According to r²SCAN, CaCu₈Zn₃ (space group P3m1) has a free-carrier plasma energy without interband screening of 4.87 eV, a lowest principal unscreened plasma frequency of 4.78 eV, an energy of the lowest plasmon mode of 10.92 eV, a plasmonic FOM (−Re ε/Im ε) at 633 nm of 1.3, a percentage of solar radiation absorbed by an opaque slab of 23 % and a visible light transmission (VLT) through a 10 nm film of 31 %.
According to r2SCAN+rVV10, Nb(110)/Ta-terminated Ta₂N(101̄1) has a work of separation W_sep of 4.55 J m⁻², an effective work of adhesion min(W_sep, 2γ_metal) of 4.55 J m⁻², an equilibrium wetting angle θ_eq of 33 degrees and an interfacial spacing d of 1.56 Å.
According to r2SCAN shifted to the HSE06 gap, ScAm₃O₆ (space group R3̄) has a refractive index for 589 nm light polarised normal to the c axis of 2.73 and a refractive index at 589 nm for light polarized along c of 2.56.
At the r²SCAN level, Sc8CuC4 (space group I4/m) shows a DOS at the Fermi level of 0.49 per eV per atom.
At the r²SCAN level, a (022̄1)-oriented surface of Ti₇Sn₄ (space group R3̄m) (remark: on (02−21), O next to Ti, H to Sn and Ti) shows an E_ads(dissociated H₂O, adjacent fragments, r2SCAN) of -2.03 eV.
According to optB86b-vdW, a (100)-oriented surface of Mg₂CdS₂Se (space group Cmc2₁) (12.3 Å film) has a theoretical minimum vertical band gap of 2.506 eV.
At the r2SCAN+rVV10 level, RbK2MnS4 (space group I-42m) shows an E_f of -1.0 eV per atom.
According to r2SCAN+U+rVV10, Cs₂KCrBr₆ (space group Fm3̄m) has an energy above hull (E_hull) of 20 meV/atom and a crystallographic density D_x of 4.03 g/cm³.
According to OFR2, Ir₄Al₂InSn₃ (space group Pm) (remark: doubtful: it includes the strain energy of another functional's geometry) has an E_f of -0.4 eV per atom.
According to r2SCAN+rVV10, Pmmn Cu3Al(100) on R-3m Tl2O(0001) has a shortest distance across the interface of 2.62 Å and an interfacial dipole of 0.95 eV.
At the r2SCAN+D3(BJ) level, ordered Hf₀.₆Ti₀.₄S₀.₄Se₁.₆ (space group C2/m) shows a V/N of 23 Å3/atom.
According to RPBE, the (010) surface of Cu2NiSiS4 (space group Fmm2) has a H adsorption energy (RPBE) of -0.08 eV.
According to r²SCAN, Pt₃In (space group I4/mmm) has a free-carrier plasma energy without interband screening of 2.89 eV, an energy of the lowest plasmon mode of 22.29 eV, a plasmonic FOM (−Re ε/Im ε) at 633 nm of 0.27, a percentage of solar radiation absorbed by an opaque slab of 37 %, a visible light transmission (VLT) through a 10 nm film of 18 % and a spectral width of the indefinite-permittivity range of 0.00 eV.
At the LDA level, Tl3TaTe4 (space group I-43m) (remark: doubtful) shows a reciprocal of the direction-averaged inverse hole effective mass of 0.473 m0.
According to HSE06 + SOC, MgSb2Se4 (space group C2/m) has a 600 K conductivity-to-relaxation-time ratio (undoped) of 3.5e-05 ×10¹⁸ per Ω m s and a 900 K conductivity-to-relaxation-time ratio (undoped) of 0.0032 ×10¹⁸ per Ω m s.
According to r2SCAN+rVV10, NaPuBr₆ (space group R3̄) has an electron DOS effective mass of 24 m0, an effective conduction band density of states (300 K) of 2.9e+21 cm⁻³, a CB1–CB2 separation within the CBM spin channel of 0.03 eV, an effective mass of holes of 6.0 m0, a density of states effective mass of holes of 5.7 m0 and a 300 K effective density of valence-band states N_V of 3.5e+20 cm⁻³.
At the r2SCAN+rVV10 level, LiAl₂Br₈ (space group C2/m) shows a cohesive energy of the solid of 3.07 eV per atom and a crystallographic density D_x of 3.56 g/cm³.
According to LAK, ordered Sr₀.₅Ca₀.₅RuGe (space group P4mm) has a density of states within about 0.2 eV of the Fermi energy of 0.307 states/eV per atom.
At the r²SCAN level, Na2CN2 (space group C2/m) shows an average Bader volume per Na atom of 8.7 Å^3, an average Bader volume per C atom of 6.9 Å^3 and an average Bader volume per N atom of 19.8 Å^3.
At the r²SCAN level, Gd-155 Mossbauer data on Gd₂Zr₂O₇ (gadolinium zirconate) (space group Fd3̄m) shows a δ(Gd) relative to the SmPd₃ source of 0.62 mm/s, a nuclear quadrupole coupling constant of gadolinium of -8.63 mm/s, a principal component of the electric field gradient at the gadolinium site of -19.6 ×10²¹ V/m² and an EFG asymmetry parameter η at the Gd site of 0.00.
At the r2SCAN+rVV10 level, RhZr6Br15 (space group Im-3m) shows an energy above hull (E_hull) of 0.0 meV/atom, a cohesive energy of the solid of 4.45 eV per atom and a crystallographic density D_x of 4.93 g/cm³.
At the r²SCAN level, Am(CO3)F (space group P-62m) shows a principal component of the electric field gradient at the carbon site of 3.15 ×10²¹ V/m² and an EFG asymmetry parameter η at the C site of 0.03.
According to r²SCAN, ilmenite-type magnesium metasilicate (at 300 K) has a κ_L,a of 28 W/(m K), a κ_L along b of 28 W/(m K) and a lattice thermal conductivity along the c axis of 20 W/(m K). In experiments on MgSiO3 (enstatite, Pbca), the thermal conductivity is 4.5 W/(m K) (298 K, average of literature measurements, mostly 20-35 C).
At the r2SCAN+rVV10 level, Li₂C₂O₂N₈·4H₂O (space group P1̄) shows an energy above hull (E_hull) of 313 meV/atom, a cohesive energy of the solid of 4.17 eV per atom and a crystallographic density D_x of 1.85 g/cm³.
At the HSE06 level, Na3TlF7 (space group Cm) shows a theoretical energy gap for one spin direction of 5.69 eV.
According to r2SCAN + SOC, holes in YAuO2 (space group R-3m) has a Seebeck coefficient α for a doping density of 1e+18/cm³ at 900 K of 833 uV/K, a Seebeck coefficient α for a doping density of 1e+19/cm³ at 900 K of 635 uV/K, a Seebeck coefficient α for a doping density of 1e+20/cm³ at 900 K of 437 uV/K and a Seebeck coefficient α for a doping density of 1e+21/cm³ at 900 K of 240 uV/K.
At the HSE06 level, Hg₂Be₃SSe₄ (space group R3m) shows a crystallographic density D_x of 6.150 g/cm³, an average nearest-neighbour interatomic distance of 2.293 Å, a cell parameter a of 3.857 Å, a lattice parameter c of 48.80 Å and an average of the 4 shortest interatomic distances from the Be site of 2.288 Å.
According to HSE06, FePO₄ (iron phosphate) (space group P2₁/c) has a max. abs. magnetic moment per Fe atom (within atomic spheres) of 3.89 μ_B and a max. abs. magnetic moment per O atom (within atomic spheres) of 0.11 μ_B. Measurements on FePO4 (Pnma) find an ordered moment of 4.15 μB (for Fe, at 2 K, by neutron diffraction, on a powder).
At the r²SCAN level, CrFe₂SnC (space group C2/m) shows a N(E_F) including spin-orbit coupling of 0.42 per eV per atom.
At the GW (G0W0@HSE06) level, chalcopyrite magnesium germanium arsenide shows a theoretical minimum vertical band gap of 1.876 eV.
At the r²SCAN level, TiNbNi₆ (space group P6̄m2) shows a ρλ figure of merit along the worst transport axis of 29.5 ×10⁻¹⁶ Ω m².
According to r2SCAN+rVV10 with HSE06 band edges, a Mg antisite on the Ga site in AgMg₂GaTe₄ (space group I4̄2m) (in the growth that favours it most) has a defect formation energy with E_F halfway between the VBM and CBM of 0.16 eV.